First-principles data

r2SCAN meta-GGA gives Tl2GeO3 [P2_1/c, monoclinic] a V/N of 18.8 Å^3/atom.
DFT (PBEsol) predicts that GaV4GeC2 [P-6m2, hexagonal] has a V/N of 11.5 Å^3/atom.
r2SCAN meta-GGA gives Ga2Cu2La [P4/nmm, tetragonal] a V/N of 18.3 Å^3/atom.
r2SCAN meta-GGA gives Ga5InAsSb5 [P3m1, trigonal] (-1.2% uniaxial strain along [0001]) a V/N of 28.6 Å^3/atom.
r2SCAN meta-GGA gives Ga2Zn7Mg3 [R-3m, rhombohedral] a V/N of 16.5 Å^3/atom.
PET-OMAD-S+D3(BJ) (machine-learned potential) gives ZnSnSe2 [P3m1, trigonal] a V/N of 25.4 Å^3/atom.
r²SCAN+U gives V2Ce5O12 [P1, triclinic] a V/N of 14.0 Å^3/atom.
DFT (PBEsol) gives ZrSiS4 [I4_1/a, tetragonal] a V/N of 18.4 Å^3/atom.
r2SCAN meta-GGA gives NbCa3O5 [P2_1, monoclinic] a V/N of 13.0 Å^3/atom.
r2SCAN meta-GGA gives TiZr30CrO15N33 [P1, triclinic] a V/N of 12.9 Å^3/atom.
r2SCAN meta-GGA predicts that CaZrN2 [R-3m] (at 3 GPa) has a V/N of 13.1 Å^3/atom.
rev-vdW-DF2 predicts that MoAs [P-6m2] has a V/N of 16.2 Å^3/atom.
r2SCAN meta-GGA gives Al2Ag2TeS3 [C2, monoclinic] a V/N of 23.3 Å^3/atom.
In the lab, InP (F-43m) at ambient pressure shows a volume of 25.27 Å³/atom (diffraction). GFN1-xTB (tight binding) predicts that rock-salt InP [Fm-3m] (at 1 GPa) has a V/N of 19.9 Å^3/atom.
r²SCAN+rVV10 gives Nb2GaAgS5 [Pm, monoclinic] a V/N of 19.1 Å^3/atom.
CHGNet 0.3.0 (machine-learned potential) predicts that VNbO5 [P4/nmm, tetragonal] (at 6 GPa) has a V/N of 13.2 Å^3/atom.
PBEsol+D3(BJ) predicts that HgAg2GeS4 [I-42m, tetragonal] has a V/N of 21.9 Å^3/atom.
r2SCAN meta-GGA gives AgYTe2 [Pmm2, orthorhombic] a V/N of 29.1 Å^3/atom.
r2SCAN meta-GGA gives Al2Ru3Sc [Cmmm, orthorhombic] a V/N of 14.3 Å^3/atom.
In experiments on AuIn2 (Fm-3m), the volume is 22.91 Å³/atom (diffraction). PET-OMat-S (machine-learned potential) gives AuIn2 [Pnma] a V/N of 23.6 Å^3/atom.
r²SCAN+rVV10 gives AlLaBaSe4 [P2_1/m, monoclinic] a V/N of 28.8 Å^3/atom.
HSE06 hybrid DFT predicts that HfZrTi2Ni2Ru2 [P-4m2] has a V/N of 15.3 Å^3/atom.
r2SCAN meta-GGA gives Al3GaSb4 [R3m, rhombohedral] a V/N of 29.3 Å^3/atom.
HSE06 hybrid DFT predicts that Cu8Ga [I4/mmm] has a V/N of 12.3 Å^3/atom.
DFT (PBEsol) gives AlTiC2 [P4/mmm, tetragonal] a V/N of 9.8 Å^3/atom.
DFT (PBEsol) predicts that Ga4InAs2Sb3 [I-4m2, tetragonal] has a V/N of 27.2 Å^3/atom.
r2SCAN meta-GGA gives CrRbS2O8 [P-3, trigonal] a V/N of 13.8 Å^3/atom.
r2SCAN meta-GGA gives PbHgCu2Se4 [I-42m, tetragonal] a V/N of 25.5 Å^3/atom.
Experiment gives IrCr3 (Pm-3n) at ambient pressure a volume of 12.71 Å³/atom (diffraction). MS2 gives A15 IrCr3 (at 15 GPa) a V/N of 11.5 Å^3/atom.
r²SCAN+rVV10 predicts that vanadium phosphide (VP) [P6_3/mmc, hexagonal] has a V/N of 14.3 Å^3/atom.
r2SCAN meta-GGA gives Mo3CdCuNa3O12 [Ia-3, cubic] a V/N of 13.6 Å^3/atom.
r2SCAN meta-GGA predicts that Al2Cu2Pd2ZrHf [P-4m2, tetragonal] has a V/N of 15.7 Å^3/atom.